DFT results

r²SCAN run on GdAu2Si2 (space group I4/mmm) finished: volume = 18.5 Å³ per atom [expt.: volume 18.30 Å³/atom (diffraction)]
r²SCAN run on LaAuCd2 (space group Cmcm) finished: volume = 24.2 Å³ per atom
GGA-PBEsol run on Al9Ni4Pt2 (space group R3) finished: volume = 14.3 Å³ per atom
r²SCAN run on VCuGa2 (space group P4/mmm) finished: volume = 13.5 Å³ per atom